First-principles data

beta-AuSe (C2/m) by r2SCAN+rVV10 → theoretical density 10.00 g cm⁻³, energy above the lowest-energy combination of other phases 30 meV per atom, atomisation energy per atom 3.32 eV/atom, density of states at the Fermi energy 0.14 per eV per atom
tetragonal AlGeO6Sb (P4_2nm) by r2SCAN meta-GGA → theoretical density 5.93 g cm⁻³, energy above the lowest-energy combination of other phases -16 meV per atom, atomisation energy per atom 5.17 eV/atom
monoclinic rubidium sodium barium hydride RbNa2BaH5 (C2) by r2SCAN meta-GGA → theoretical density 2.64 g cm⁻³, energy above the lowest-energy combination of other phases 28 meV per atom, atomisation energy per atom 2.22 eV/atom
tetragonal strontium gallium niobium oxide Sr2GaNbO6 (I4/m) by r2SCAN meta-GGA → theoretical density 5.88 g cm⁻³, energy above the lowest-energy combination of other phases -28 meV per atom, atomisation energy per atom 5.97 eV/atom
trigonal yttrium niobium beryllium sulfide Y2NbBe4S (P3m1) by r2SCAN meta-GGA → theoretical density 4.19 g cm⁻³, energy above the lowest-energy combination of other phases 287 meV per atom, atomisation energy per atom 4.55 eV/atom, density of states at the Fermi energy 0.38 per eV per atom
trigonal Co3F2NiO3 (P3m1) by r2SCAN+rVV10 → theoretical density 5.92 g cm⁻³, energy above the lowest-energy combination of other phases 108 meV per atom, atomisation energy per atom 4.83 eV/atom
Ho3NiBi3 (I-4m2) by r2SCAN meta-GGA → theoretical density 10.27 g cm⁻³, energy above the lowest-energy combination of other phases 28 meV per atom, density of states at the Fermi energy 0.13 per eV per atom
ScVAs (I4/mmm) by r2SCAN meta-GGA → theoretical density 5.73 g cm⁻³, energy above the lowest-energy combination of other phases 74 meV per atom, atomisation energy per atom 4.84 eV/atom, density of states at the Fermi energy 0.63 per eV per atom
TiFeNi2 (P63/mmc) by r2SCAN meta-GGA → theoretical density 7.79 g cm⁻³, atomisation energy per atom 4.93 eV/atom, density of states at the Fermi energy 0.651 per eV per atom
triclinic (C2H7N)(C2N2S4) (P1) by r2SCAN+D4 → theoretical density 1.47 g cm⁻³, energy above the lowest-energy combination of other phases 294 meV per atom
WSe2 (R3m) by GGA-PBE → theoretical density 7.68 g cm⁻³, energy above the lowest-energy combination of other phases -561 meV per atom, atomisation energy per atom 5.11 eV/atom; vs experiment: WSe2 (P63/mmc): density = 9.2 g/cm³, cohesive energy = 5.13 eV per atom (heats of formation)
orthorhombic BFe2O12Te4 (I2_12_12_1) by r2SCAN+U → theoretical density 4.62 g cm⁻³
trigonal titanium tantalum sulfide TiTaS4 (P-3m1) by r2SCAN meta-GGA → theoretical density 4.89 g cm⁻³, energy above the lowest-energy combination of other phases 16 meV per atom, atomisation energy per atom 5.42 eV/atom, density of states at the Fermi energy 0.38 per eV per atom
CuAu3S2 (R-3m) by r2SCAN meta-GGA → theoretical density 8.54 g cm⁻³, energy above the lowest-energy combination of other phases 36 meV per atom, atomisation energy per atom 3.46 eV/atom
GdZnIn (P63/mmc) by r2SCAN meta-GGA → theoretical density 8.15 g cm⁻³, energy above the lowest-energy combination of other phases 30 meV per atom, atomisation energy per atom 3.16 eV/atom, density of states at the Fermi energy 0.43 per eV per atom
rhombohedral lithium cerium oxide Li8CeO6 (R-3) by r2SCAN meta-GGA → theoretical density 3.35 g cm⁻³, energy above the lowest-energy combination of other phases 16 meV per atom, atomisation energy per atom 4.56 eV/atom
FeGe2S5 (C2221) by r2SCAN meta-GGA → theoretical density 3.39 g cm⁻³, energy above the lowest-energy combination of other phases 28 meV per atom, atomisation energy per atom 3.81 eV/atom
L21 InPd2Zr by GGA-PBE → theoretical density 9.56 g cm⁻³, energy above the lowest-energy combination of other phases -34 meV per atom, atomisation energy per atom 4.68 eV/atom, density of states at the Fermi energy 0.71 per eV per atom
tetragonal AsLiTe2 (I4_1/amd) by r2SCAN+rVV10 → theoretical density 5.65 g cm⁻³, energy above the lowest-energy combination of other phases 69 meV per atom, atomisation energy per atom 2.80 eV/atom, density of states at the Fermi energy 0.15 per eV per atom
La2Re2Ga2C (C2/m) by r2SCAN meta-GGA → theoretical density 9.75 g cm⁻³, energy above the lowest-energy combination of other phases 33 meV per atom, atomisation energy per atom 5.63 eV/atom, density of states at the Fermi energy 0.32 per eV per atom
monoclinic AsO4Sb (P2_1/m) by r2SCAN+D3 → theoretical density 4.89 g cm⁻³, energy above the lowest-energy combination of other phases 27 meV per atom
orthorhombic BiFO (Pnma) by r2SCAN+rVV10 → theoretical density 9.49 g cm⁻³, energy above the lowest-energy combination of other phases 14 meV per atom, atomisation energy per atom 4.09 eV/atom; vs experiment: BiFO (E0_1 type, P4/nmm): density = 9.1 g/cm³
ThTiBr4Cl4 (C2) by r2SCAN+rVV10 → theoretical density 3.99 g cm⁻³, energy above the lowest-energy combination of other phases 91 meV per atom, atomisation energy per atom 4.12 eV/atom
NiTi3N4 (P21/m) by r2SCAN meta-GGA → theoretical density 5.16 g cm⁻³, atomisation energy per atom 6.13 eV/atom, density of states at the Fermi energy 0.31 per eV per atom
TiMnCo3Sn2 (R-3m) by r2SCAN meta-GGA → theoretical density 8.13 g cm⁻³, atomisation energy per atom 4.28 eV/atom, density of states at the Fermi energy 0.326 per eV per atom
tsumgallite (GaHO2) by r2SCAN+D4 → theoretical density 5.26 g cm⁻³, energy above the lowest-energy combination of other phases -17 meV per atom; vs experiment: density = 5.2 g/cm³ (orthorhombic)
rhombohedral AsPd2Se3Te3 (R3) by DFT-LDA → theoretical density 7.75 g cm⁻³, density of states at the Fermi energy 0.46 per eV per atom
cubic rhodium thallium boride Rh3TlB (Pm-3m) by r2SCAN meta-GGA → theoretical density 12.24 g cm⁻³, energy above the lowest-energy combination of other phases 27 meV per atom, atomisation energy per atom 5.12 eV/atom, density of states at the Fermi energy 0.68 per eV per atom
tetragonal I2O4Sr3Zn2 (I4/mmm) by r2SCAN+rVV10 → theoretical density 5.45 g cm⁻³, energy above the lowest-energy combination of other phases 65 meV per atom, atomisation energy per atom 4.35 eV/atom
monoclinic sodium platinum aluminum oxide NaPt2AlO6 (C2/m) by r2SCAN+rVV10 → theoretical density 7.03 g cm⁻³, energy above the lowest-energy combination of other phases 30 meV per atom, atomisation energy per atom 4.95 eV/atom
cubic Rh-Pt-Zn compound RhPtZn2 (Fm-3m) by r2SCAN meta-GGA → theoretical density 13.06 g cm⁻³, energy above the lowest-energy combination of other phases -20 meV per atom, atomisation energy per atom 4.10 eV/atom, density of states at the Fermi energy 0.30 per eV per atom
tetragonal barium iron phosphide BaFe2P2 (I4/mmm) by GGA-PBEsol → theoretical density 6.007 g cm⁻³, average nearest-neighbor distance ⟨d_NN⟩ 2.402 Å, a 3.774 Å, lattice parameter c 12.07 Å, ⟨d⟩ from the Fe site to its 4 NNs 2.179 Å; vs experiment: a = 3.844 Å (single crystal, single-crystal X-ray diffraction)